Formula, Space group, Case, Functional, Remark, Result, observed
rhombohedral bismuth, -, uniaxially strained by +1.5% along [1-100], HSE12s, -, volume per atom 36.1 Å³/atom, unstrained Bi (R-3m): volume = 35.38 Å³/atom (diffraction)
LiCuBe6Al intermetallic, "I41md, #109", -, r²SCAN, -, ΔH_f -0.07 eV/atom, -
C40H24CuN6O6, "P-1, #2", -, r2SCAN+rVV10, -, spontaneous magnetization 0.014 T, -
Mn3Cu2 intermetallic, "I4/mmm, #139", -, r²SCAN, -, maximum magnetic moment on an individual atom 3.84 Bohr magnetons; spontaneous magnetization 0.00 T; abs((N_↑ − N_↓)/(N_↑ + N_↓)) at E_F 0.00 %; energy gain of the FM state over the most stable alternative spin configuration -210 meV per magnetic atom, -
Ga2GeTe, "Pmc21, #26", -, r2SCAN+rVV10, -, volume per atom 26.1 Å³/atom, -
cerium copper bromide CeCuBr6, "C2/m, #12", -, r2SCAN+rVV10, -, magnetization M 0.00 μB per atom, -
WRu3 intermetallic, "Pmm2, #25", -, r²SCAN, -, elastic constant C44 165 GPa; elastic constant C55 163 GPa; elastic constant C66 175 GPa, -
Heusler LuPd2In, -, -, r²SCAN, -, shear modulus 41.2 GPa; Young's modulus (Y) 111 GPa; Poisson ratio 0.35; ρ 11.3 g/cm^3; modulus of hydrostatic compression 124 GPa; universal elastic anisotropy (A_U) 0.78, -
AgAuH2F8, "C2/m, #12", -, r2SCAN+rVV10, -, volume per atom 12.3 Å³/atom, -
Nb5Ru, P4/mmm, -, r²SCAN, "metallic, and in good metals electrons carry most of the heat", electronic heat conductivity λ_e at 300 K by the Wiedemann–Franz–Lorenz law 55 W/(m·K); Pugh ratio (K/G) 3.73; longitudinal speed of sound 5.46 km s⁻¹; speed of sound (transverse waves) 2.43 km s⁻¹; Debye sound velocity v_D 2.74 km s⁻¹; Debye temperature T_D 316 K; κ_min 0.86 W/(m·K), -
SrTeS3, "Pna21, #33", -, r2SCAN and r2SCAN+rVV10, -, ε_∞ 6.61; ionic dielectric constant 7.06; refractive index n 2.57; birefringence 0.040; sub-bandgap reflectance 0.193; α_e 20.7 Å³ per formula unit, -
Ag2MgI4, P-42m, -, r²SCAN, -, volume per atom 37.9 Å³/atom, -
Sn3InO, Pm-3m, +1% biaxial strain in the (001) plane, r²SCAN, -, lowest ω_opt(Γ) (< 0 if imaginary) -221.1 cm⁻¹, -
ordered LaTe0.2S0.8, "Immm, #71", -, r2SCAN+rVV10, -, CIELAB lightness L* 57; CIELAB a* 23; CIE 1976 b* coordinate 12; chroma in the CIE L*a*b* colour space 26, -
Y3CuSnS7, P63, +2% biaxial strain in the (0001) plane, r²SCAN, -, out-of-plane strain normal to (0001) -2.525 %, -
NaLiSeO4, "I-4, #82", -, HSE, -, calculated band gap 6.17 eV, -